{"formula": "AlSb", "sg": "F-43m, no. 216", "xc": "PBE+D3(BJ)", "hole mass (harmonic mean over directions) [m_e]": 0.183, "measured": "hole mass 0.4 m_e (mean value)"}
{"formula": "monoclinic KCrF3", "xc": "r2SCAN+U", "density [g/cm³]": 3.38}
{"formula": "Mg2CdZnS4", "sg": "P4mm", "xc": "mBJ", "hole mass (harmonic mean over directions) [m_e]": 0.539}
{"formula": "Hf3TiNi4Sn4", "sg": "P-43m, no. 215", "xc": "DFT (PBEsol)", "longitudinal speed of sound in a polycrystal [km/s]": 4.990, "transverse speed of sound in a polycrystal [km/s]": 2.857, "elastic Debye temperature [K]": 360.8}
{"formula": "AcThB2C2 (1 1 -2) surface", "sg": "C2/m, no. 12", "xc": "r2SCAN meta-GGA", "work function [eV]": 2.4}
{"formula": "Rb2CrF6", "sg": "P-3m1, no. 164", "xc": "r2SCAN+U", "theoretical band gap [eV]": 1.2}
{"formula": "Zr2Re4Os3", "sg": "Immm, no. 71", "xc": "r2SCAN meta-GGA", "net moment [μB per atom]": 0.0}
{"formula": "MgGeF6", "sg": "R-3, no. 148", "xc": "r2SCAN meta-GGA", "density [g/cm³]": 3.68, "energy above competing phases [meV/atom]": -122, "cohesive energy [eV/atom]": 4.50}
{"formula": "NaCl-type CaSe", "case": "-1% biaxial strain in the (001) plane", "xc": "HSE06@PBE", "theoretical smallest direct gap [eV]": 4.059, "measured": "unstrained CaSe (Fm-3m): smallest direct gap 4.9 eV (at an unstated temperature)"}
{"formula": "GdPd2Bi", "sg": "Fm-3m", "xc": "r2SCAN meta-GGA", "largest atomic moment [μB]": 7.07, "magnetisation [T]": 0.00, "size of the spin polarisation at Fermi level [%]": 0.0, "lead of parallel spins over the best other order [meV per magnetic atom]": -4}
{"formula": "Ba", "sg": "Im-3m", "xc": "DFT (PBEsol)", "resistivity at 300 K [μΩ cm]": 30, "measured": "resistivity 34 μΩ cm (bcc, 300 K)"}
{"formula": "RbSCN", "sg": "Cm, no. 8", "xc": "r2SCAN+rVV10", "density [g/cm³]": 2.59, "energy above competing phases [meV/atom]": 48, "cohesive energy [eV/atom]": 4.62}
{"formula": "HB3O5", "sg": "Pc", "xc": "DFT (PBE)", "density [g/cm³]": 2.89, "cohesive energy [eV/atom]": 6.13}
{"formula": "orthorhombic perovskite NaOsO3", "case": "element: Os", "xc": "PBEsol+U+V (U and V by linear response)", "largest moment of an atom by PBEsol+U+V [μB]": 1.19}
{"formula": "SrLaTi2O6", "sg": "I-42m", "xc": "r2SCAN meta-GGA", "remark": "the magnetic order is undecided", "net moment [μB per atom]": 0.0}
{"formula": "alpha-quartz SiO2", "xc": "WC", "theoretical band gap [eV]": 5.9, "measured": "band gap 9.0 eV (quartz, approximate)"}